NaLi3O2 (Pn-3m) / PET-OMAD-S (machine-learned potential) (remark: doubtful: the cell and its end members may not have kept one structure) / energy of mixing from Li2O and Na2O in the Fm-3m structure 140.1 meV/atom
RhSn2 (Cmce, orthorhombic) / r²SCAN / magnetic moment 0.00 μB/atom
IrRu (C2/m, monoclinic) / MS2 (remark: doubtful: it includes the strain energy of another functional's geometry) / energy of mixing from Ru and Ir in the P63/mmc structure -87.16 meV/atom
YThTeBr5 (Pm) / r2SCAN+rVV10 / density 5.71 g/cm³ / energy above competing phases 59 meV/atom / cohesive energy 4.44 eV/atom
Tl6UO12 (R-3, rhombohedral), pH: 12.5 / a Pourbaix diagram (r2SCAN, with tabulated energies of ions and oxides) / driving force to decompose in water at pH 12.5 and 1.23 V 0.02 eV per atom / share of its atoms other than O and H that dissolve or leave as gas at pH 12.5 and 1.23 V 14 % / volume of the solids with oxygen that it turns into at pH 12.5 and 1.23 V, over its own 0.8
Rh3TlB2 (P-6m2, hexagonal), (0001) face / r2SCAN+rVV10 / work function 4.07 eV
SrNbB4 (P6/mmm, hexagonal), nonmagnetic calculation / r²SCAN / density 5.54 g/cm³ / cohesive energy 5.93 eV/atom / states at Fermi level 0.30 per eV per atom
LiPt (P-6m2) / PET-OMat-S (machine-learned potential) / lowest optical phonon at the zone centre (negative if imaginary) 191.3 cm⁻¹
ordered Ge0.5Si0.5O2 (C2/m, monoclinic), (100) face, thickness t = 8.7 Å / r²SCAN / surface energy 1.93 J/m2
ScInOBr2 (Cmcm, orthorhombic) / r2SCAN+rVV10 with independent particles and HSE06's gap / electronic permittivity by independent particles 4.95 / Abbe number 10.8 / spread of the onset of absorption between polarisations 0.36 eV / limiting solar efficiency of a film 500 nm thick 4.5 % / absorption coefficient at 589 nm 0.00 per μm
Cs2FeF6 (I4/mmm, tetragonal) / GGA-PBE / largest atomic moment 2.99 μB / magnetisation 0.24 T / lead of parallel spins over the best other order 0.0 meV per magnetic atom
Li2YGa (Pmma, orthorhombic) / GGA-PBE / density 3.30 g/cm³ / energy above competing phases 22 meV/atom / cohesive energy 2.82 eV/atom / states at Fermi level 0.56 per eV per atom
Y4BCF4 (P-3m1, trigonal) / r²SCAN / density 4.94 g/cm³ / energy above competing phases 82 meV/atom / cohesive energy 5.94 eV/atom / states at Fermi level 0.17 per eV per atom
Ni, (110) face / r2SCAN+rVV10 / surface energy 2.91 J/m2 [lab value: Ni (Fm-3m): mean surface energy 1.86 J/m²]
CaMg2Sb2 (C2/m, monoclinic) / PET-OMAD-S (machine-learned potential) / shear modulus (Hill average) 26.56 GPa / Young's modulus (Hill average) 65.18 GPa / Poisson's ratio (Hill average) 0.227 / longitudinal speed of sound in a polycrystal 4.345 km/s / transverse speed of sound in a polycrystal 2.582 km/s / elastic Debye temperature 281.3 K [lab value: CaMg2Sb2 (P-3m1): longitudinal speed of sound 4.33 km/s (polycrystal), transverse speed of sound 2.716 km/s (polycrystal)]
AlN, ε_biax = +1% in the (0001) plane / r²SCAN / static dielectric constant 8.4 [lab value: unstrained AlN (wurtzite, P63mc): static permittivity 8.5 (approximate)]
TlMg4AsSe4 (R3m, rhombohedral) / r2SCAN with spin-orbit coupling / spin splitting at the valence edge in r2SCAN 0.000 meV / Rashba coefficient of the valence edge in r2SCAN 0.00 eV Å / spin splitting at the conduction edge in r2SCAN 0.000 meV / Rashba coefficient of the conduction edge in r2SCAN 0.02 eV Å / valley splitting of the valence edge in r2SCAN 0.000 meV
Cs7AuC58 (P2/m, monoclinic), wavelength: 633, thickness: 10 / PBEsol, from the optical spectrum / plasma energy of the free electrons 2.54 eV
BaPt2Cd2 (I4/mmm) / r2SCAN+rVV10 / volume 23.4 Å³/atom
WMoCSi (P3m1) / WC / volume 12.5 Å³/atom
LiZnAl2 (P4/mmm, tetragonal) / linear response in r2SCAN / electron-phonon coupling λ in r2SCAN 0.41
NaCr2O4 (P-3, trigonal) / r²SCAN / largest atomic moment 2.14 μB / magnetisation 0.85 T / size of the spin polarisation at Fermi level 100 % / lead of parallel spins over the best other order 39 meV per magnetic atom
perovskite CaPdH3 / r²SCAN / resistivity at 300 K 4.3 μΩ cm
ordered CuGa0.5Al0.5Se2 (I-4, tetragonal) / r²SCAN / formation energy -0.66 eV/atom
SrIn5Sn2 (I4/mmm, tetragonal), wavelength: 532, thickness: 10 / GGA-PBEsol / chroma C* 1 / share of sunlight that a flat surface absorbs 15 % / transmittance of daylight through a film 10 nm thick 19 % / width of the hyperbolic range of photon energy 0.00 eV / contrast of the reflectance between polarisations at 532 nm 1 points
RaAgAu (P-6m2) / anisotropic Eliashberg theory in PBEsol / superconducting temperature by anisotropic Eliashberg theory 0.0 K
CaRuAl2 (Cmcm, orthorhombic) / r²SCAN / density 4.06 g/cm³ / energy above competing phases 141 meV/atom / cohesive energy 4.33 eV/atom / states at Fermi level 0.61 per eV per atom
SmAuBi2 (P4/nmm, tetragonal) / r2SCAN, with a core hole / mean Au 4f7/2 binding energy with a core hole 84.52 eV / range of the Au 4f7/2 binding energies over the sites 0.00 eV
Cs2Pt (P63/mmc, hexagonal) / r²SCAN / volume 38.0 Å³/atom
Rb2NaGdCl6 (I4/m, tetragonal) / r2SCAN+rVV10 / theoretical least direct gap 4.50 eV
YbNiO3 (P21/c) / a Pourbaix diagram (r2SCAN+U, with tabulated energies of ions and oxides) / largest share of its atoms other than O and H that dissolve or leave as gas at pH 0 from 1.23 to 1.8 V 100 % / volume of the solids with oxygen that it turns into where it is least stable at pH 0 from 1.23 to 1.8 V, over its own 0.0 / largest driving force to decompose in water at pH 0 from 1.23 to 1.8 V 0.54 eV per atom
PbSeO3 (P21/m) / r2SCAN+rVV10 / volume 15.5 Å³/atom [lab value: volume 15.93 Å³/atom (diffraction)]